First-principles data

silver manganese plutonium oxide Ag$_2$MnPuO$_6$ (R$\bar{3}$) / r²SCAN / μ$_{0M}$ 0.49 T
yttrium rhenium oxide Y$_5$Re$_2$O$_{12}$ (C2/m) / r²SCAN / μ$_{0M}$ 0.047 T
ZrMn3Pt12 (P4/mmm) / r²SCAN / μ$_{0M}$ 0.66 T / degree of spin polarisation at the Fermi energy 16 %
CaMg2NpO6 (R3) / r2SCAN+U / μ$_{0M}$ 0.094 T
Cs2RbHgF6 (Fm-3m) / r²SCAN / μ$_{0M}$ 0.053 T / degree of spin polarisation at the Fermi energy -100 %
Ta$_6$PtSn intermetallic (Pm$\bar{3}$) / r²SCAN / μ$_{0M}$ 0.060 T / degree of spin polarisation at the Fermi energy 18 %
neptunium phosphide Np$_3$P$_4$ (I$\bar{4}$3d) / r²SCAN / μ$_{0M}$ 0.73 T
Sc$_8$Pd$_2$Pt intermetallic (C2/m) / r²SCAN / μ$_{0M}$ 0.040 T / degree of spin polarisation at the Fermi energy 9 %
UCs₃Br₂Cl₆ (C2/m) / r2SCAN+U / μ$_{0M}$ 0.024 T
Ni$_{15}$Te$_{12}$O$_{34}$Cl$_{10}$ (P$\bar{1}$) / r2SCAN+U / μ$_{0M}$ 0.022 T
sodium lithium protactinium selenide NaLi$_4$Pa$_3$Se$_8$ (R$\bar{3}$m) / r²SCAN / μ$_{0M}$ 0.12 T / degree of spin polarisation at the Fermi energy 100 %
vanadium(IV) oxide (Pmma) / r2SCAN+U / μ$_{0M}$ 0.39 T
Sc4Ni2RuGa (R-3m) / r²SCAN / μ$_{0M}$ 0.061 T / degree of spin polarisation at the Fermi energy -6 %
FeNiPt$_4$Ga$_2$ intermetallic (P4/mmm) / r²SCAN / μ$_{0M}$ 0.27 T / degree of spin polarisation at the Fermi energy 35 %
calcium chromium oxide CaCrO$_3$ (P$\bar{1}$) / r2SCAN+U / μ$_{0M}$ 0.40 T
copper iron chromium oxide CuFeCrO$_4$ (P4$_1$22) / r2SCAN+U / μ$_{0M}$ 0.16 T
MnVSbO6 (Pbcn) / r2SCAN+U / μ$_{0M}$ 0.59 T
barium silver plutonium chloride BaAg$_2$PuCl$_8$ (P$\bar{1}$) / r2SCAN+U / μ$_{0M}$ 0.13 T
bismuth iron oxide Bi$_{25}$FeO$_{39}$ (P1) / r2SCAN+U / μ$_{0M}$ 0.054 T
RbMnPu2Se4 (Cmcm) / r2SCAN+rVV10 / μ$_{0M}$ 0.31 T / degree of spin polarisation at the Fermi energy 100 %
alpha-Na$_2$CuP$_2$O$_7$ / r²SCAN / μ$_{0M}$ 0.077 T
Ti$_2$PdSn intermetallic (I4/mmm) / r²SCAN / μ$_{0M}$ 0.37 T / degree of spin polarisation at the Fermi energy 53 %
TaFe$_4$Au intermetallic (F$\bar{4}$3m) / r²SCAN / μ$_{0M}$ 1.30 T / degree of spin polarisation at the Fermi energy -54 %
strontium aluminum iridium oxide Sr$_4$AlIrO$_8$ (P2$_1$/c) / r²SCAN / μ$_{0M}$ 0.12 T / degree of spin polarisation at the Fermi energy -100 %
Zr$_2$FeRh intermetallic (Fm$\bar{3}$m) / r²SCAN / μ$_{0M}$ 0.18 T / degree of spin polarisation at the Fermi energy 61 %
Ni12IrGe3 (P4/mmm) / r²SCAN / μ$_{0M}$ 0.30 T / degree of spin polarisation at the Fermi energy -50 %
barium manganese tungsten oxide Ba$_3$Mn$_2$WO$_9$ (P$\bar{3}$m1) / r2SCAN+U / μ$_{0M}$ 0.47 T / degree of spin polarisation at the Fermi energy 100 %
K4CuNp3O12 (I4/mmm) / r²SCAN / μ$_{0M}$ 0.079 T
NiIr$_2$Pt intermetallic (I$\bar{4}$m2) / r²SCAN / μ$_{0M}$ 0.22 T / degree of spin polarisation at the Fermi energy -17 %
gadolinium osmium aluminum germanide Gd$_3$OsAl$_3$Ge$_2$ (P$\bar{6}$2m) / r²SCAN / μ$_{0M}$ 1.37 T / degree of spin polarisation at the Fermi energy -15 %
MnCo$_3$ intermetallic (P4/mmm) / r²SCAN / μ$_{0M}$ 2.29 T / degree of spin polarisation at the Fermi energy -34 %; vs measured: Co0.75Mn0.25 (alloy, Fm-3m): saturation moment per atom 0.5 μB (magnetisation)
FeNi$_{14}$Al intermetallic (Amm2) / r²SCAN / μ$_{0M}$ 0.81 T / degree of spin polarisation at the Fermi energy -66 %